Calculated properties

copper; r2SCAN, at 300 K with vibrations; r2SCAN volume at 300 K including vibrational effects: 11.61 Å3/atom [experiment: volume 11.81 Å³/atom (diffraction)]
chalcopyrite zinc silicon arsenide; r2SCAN, at 300 K with vibrations; r2SCAN volume at 300 K including vibrational effects: 21.63 Å3/atom
LiZn3 (Pnma, #62); r2SCAN, at 300 K with vibrations; r2SCAN volume at 300 K including vibrational effects: 14.39 Å3/atom